Computed values

Within DFT (r2SCAN), beta-B₄CoO₇ (ferromagnetic) is found to have a cell length a of 10.86 Å, a lattice parameter b of 6.461 Å, a lattice parameter c of 5.176 Å, a density ρ of 3.917 g/cm3 and an average nearest-neighbor distance of 1.509 Å. When B4CoO7 (Cmcm) is measured, a = 10.87 Å (single crystal, single-crystal diffraction, on the paper's own axes).